Calculated properties

At the r2SCAN level, CdZn2SSe2 (Cm) (+1% uniaxial strain along [100]) (remark: without LO-TO splitting) shows an ω_max(Γ) of 295 cm^-1.
According to r2SCAN+rVV10, cubic antiperovskite Sr3AsN has a first-order pressure coefficient of the electronic gap of -42.2 meV/GPa, a calculated hydrostatic deformation potential of the gap (dE_g/dlnV) of 2.28 eV, a calculated hydrostatic deformation potential of the lowest direct gap (dE/d ln V) of 2.28 eV and a bulk modulus (K) of 53.9 GPa.
According to r2SCAN, TaWIr2 (Pmmm) has a L* of 78, a CIELAB red-green coordinate a* of -3, a color parameter b* of -4 and a CIELAB chroma C* of 4.
According to r2SCAN, orthorhombic Zn8Au3Cu (No. 69) has a minimum Cu–Zn interatomic distance of 2.52 angstrom and a minimum Au–Zn interatomic distance of 2.61 angstrom.
According to PBEsol, the Na_Ni (q = 0) defect in monoclinic SnNiNa2O4 (No. 10) (32 atoms/cell) has a total spin moment per cell of 5 μB and a maximum local spin moment of 1.313 μB.
At the r2SCAN level, orthorhombic InZn2Pt2RhY3 (No. 38) shows a C11 of 128 GPa, a C12 of 97.3 GPa, a C13 of 95.3 GPa, a C22 of 147 GPa, a C23 of 82.1 GPa and a C33 of 151 GPa.
At the LDA level, monoclinic InKP2S7 (No. 5) (P = 0.5 GPa) (remark: doubtful) shows a hole effective mass m_h* harmonically averaged over directions of 1.067 mₑ.
At the r2SCAN+rVV10 level, SnBr2 (Pnma) shows a first-order pressure coefficient of the electronic gap of -74.1 meV/GPa, a calculated hydrostatic deformation potential of the gap (dE_g/dlnV) of 1.18 eV, a calculated hydrostatic deformation potential of the lowest direct gap (dE/d ln V) of 0.78 eV and a bulk modulus (K) of 15.9 GPa.
At the r2SCAN level, Li3Y2InF12 (C2/c) shows a calculated bandgap of 6.18 eV.
At the r2SCAN level, hexagonal RhV2C (No. 194) shows a V_zz(V) of 0.16 ×10²¹ V/m², a V-site field-gradient asymmetry parameter of 0.00, an abs(C_Q) for V of 0.201 MHz, a highest V NQR frequency of 0.043 MHz, a V_zz(Rh) of -0.69 ×10²¹ V/m² and a Rh-site field-gradient asymmetry parameter of 0.00.
According to HSEsol, monoclinic AgAsCO (No. 11) has a calculated minimum vertical band gap of 2.333 eV.
At the r2SCAN+rVV10 level, La4Rh2I (R-3m) shows an unscreened intraband plasma energy of 2.53 eV, a minimum unscreened plasma energy over polarizations of 1.82 eV, a lowest volume plasmon energy E_p of 10.00 eV, a total solar absorptance of an opaque surface of 51 %, a visible light transmittance of a 10 nm film of 39 % and a width of the hyperbolic frequency range of 0.00 eV.
At the r2SCAN level, cubic Ir4Ca3Ge13 (No. 223) (remark: has imaginary modes; without LO-TO splitting) shows an ω_max(Γ) of 269 cm^-1.
At the r2SCAN+rVV10 level, monoclinic SnAg2BaSe2S2 (No. 5) shows a calculated lowest direct bandgap of 0.91 eV and a calculated band-gap energy (incl. SOC) of 0.55 eV.
At the r2SCAN level, orthorhombic Ga8Ir3Dy3 (No. 71) (remark: metallic, and in good metals electrons carry most of the heat) shows a bulk-to-shear modulus ratio of 1.82, a longitudinal speed of sound of 4.23 km/s, a transverse wave speed c_T of 2.38 km/s, an average speed of sound of 2.65 km/s, a T_D of 302 K and a minimal lattice thermal conductivity (k_min) of 0.73 W/m-K.
At the r2SCAN level, La2Zn2Ga (Cmmm) shows an unscreened intraband plasma energy of 3.97 eV, a minimum unscreened plasma energy over polarizations of 3.44 eV, a lowest volume plasmon energy E_p of 12.41 eV, a plasmonic quality factor −ε_1/ε_2 at 633 nm of 0.15, a total solar absorptance of an opaque surface of 39 % and a visible light transmittance of a 10 nm film of 23 %.
According to r2SCAN+rVV10, orthorhombic gallium(II) bromide (No. 52) has an rms atomic displacement of gallium per Cartesian direction at 0 K of 0.062 angstrom and an rms atomic displacement of bromine per Cartesian direction at 0 K of 0.058 angstrom.
At the r2SCAN with HSE06 band edges level, the B_Al defect in tetragonal AlCu2BS4 (No. 82) (at the allowed chemical potentials that minimize its formation energy) shows a formation energy at the VBM for charge state 0 of 0.40 eV, a formation energy at the VBM for charge state -1 of 3.55 eV and a formation energy at the VBM for charge state -2 of 6.53 eV.
According to HSE06, the Nb_Hf-Vac_Hf complex in monoclinic hafnium dioxide (remark: the host may rearrange around Nb_Hf–v_Hf(+1); Nb_Hf–v_Hf can rearrange into a lower defect; shallow levels aren't counted) has a most positive stable charge state of 1 e.
According to r2SCAN+rVV10, As8Te60S32 glass (remark: a learned potential made the glass) has a specific mass of 4.79 g/cm³.
At the HSE06 level, cubic InCd3 (No. 221) (+1.6% biaxial strain parallel to (001)) shows a calculated bandgap of 0.00 eV.
At the r2SCAN level, cubic ytterbium hexaboride (No. 221) shows an average Bader charge of Yb of 1.66 e and an average Bader charge of B of -0.28 e.
At the HSE06 level, the (010) surface of LiAlSe2 (Pna21) (12.4 Å film) shows a surface electron affinity (EA) of 2.88 eV.
At the r2SCAN level, tetragonal Zn9Au2Ca (No. 141) shows a ratio of absorption cross-section to particle volume for a small sphere suspended in water at wavelengths of 400 to 700 nm of 12 μm²/μm³ and a ratio of absorption cross-section to particle volume for a small sphere suspended in water at wavelengths of 700 to 1350 nm of 3.2 μm²/μm³.
According to N12, Au substituting for Fe in FeNi5 (Amm2) (1 in 6) has an average DOS within approximately ±0.4 eV of the Fermi level of 1.329 states/eV per atom, a spin polarization around the Fermi energy of -58.19 %, a total spin moment per cell of 29.72 μB and a maximum local spin moment of 2.626 μB.
At the r2SCAN level, tetragonal AlCu (No. 123) shows a width of the hyperbolic frequency range of 0.00 eV and a mean interband ε″ (800–2500 nm) of 51.
At the r2SCAN+rVV10 level, monoclinic ZnBa2SbP (No. 11) (300 K) shows a frequency ω at which the normalized cumulative κ_L reaches 50% of 39 cm^-1 and a frequency ω at which the normalized cumulative κ_L reaches 90% of 92 cm^-1.
According to HSE06, SrPd3O6 (Cmmm) has a calculated bandgap of 1.03 eV.
According to r2SCAN, Ba3MoN4 (Pbca) has an energy separation between the two highest valence bands of 0.00 eV.
At the r2SCAN level, the (1 0 0) surface plane of tetragonal Ga5CoEr (No. 123) (terminated by half a layer of Ga, with ErCoGa2 beneath) shows a surface energy of 1.42 J m-2.
According to r2SCAN+rVV10, Rb2Te2 (P-62m) has a B_0 of 14 GPa.
According to optPBE-vdW, chalcopyrite zinc tin arsenide (-1% biaxial strain parallel to (001)) has an atomic volume of 26.5 Å³/atom. When unstrained ZnSnAs2 (I-42d) is measured, the volume is 25.04 Å³/atom (diffraction).